Simulation summary

| formula | symmetry | system | functional | remark | result | expt. |
|---|---|---|---|---|---|---|
| (100)-oriented cubic double perovskite Sr$_{2}$AlSbO$_{6}$ surface | - | - | r²SCAN+rVV10 | - | surface energy 1.61 J/m2 | - |
| SiH | P$\bar{3}$m1 | - | r²SCAN+rVV10 | - | volume 16.2 Å³/atom | volume 17.15 Å³/atom (diffraction) |
| β-Ga2O3 | C2/m | C on O's site next to C on O's site | HSE06 | shallow levels aren't counted | lowest stable charge -2 e | - |
| (Al$_{x}$As$_{1-x}$)$_{2}$O$_{3}$ (x = 0.875) | R$\bar{3}$c | statistically disordered mixed crystal | r²SCAN | - | mixing energy 123.7 meV/atom; interaction parameter 2.828 eV per shared site; density 4.20 g/cm³; volume above Vegard's law -6.5 % | - |
| UAsTe | P4/nmm | - | r²SCAN+rVV10 | - | states at the Fermi level 0.77 per eV per atom | - |
| Ho2Pd2Pb | P4/mbm | - | r²SCAN | - | colour CIELAB (L*) 77; colour CIELAB (a*) 2; colour CIELAB (b*) -1; colour CIELAB (C*) 2 | - |
| cubic tungstic oxide | - | +6.75% shear deformation between [001] and [110] | LDA | - | lowest optical phonon at the zone centre (negative if imaginary) -264.6 cm⁻¹ | - |
| CdCON$_{2}$H$_{4}$Cl$_{2}$ | P$\bar{1}$ | chlorine self-interstitial (Cl$_\text{i}$) | r²SCAN+rVV10 with HSE06 band edges | - | zero phonon line (electron capture at charge 0) 3.55 eV; relaxation energy (electron capture at charge 0) 2.17 eV; emission peak if radiative (electron capture at charge 0) 1.39 eV; emission width at 300 K (electron capture at charge 0) 0.95 eV | - |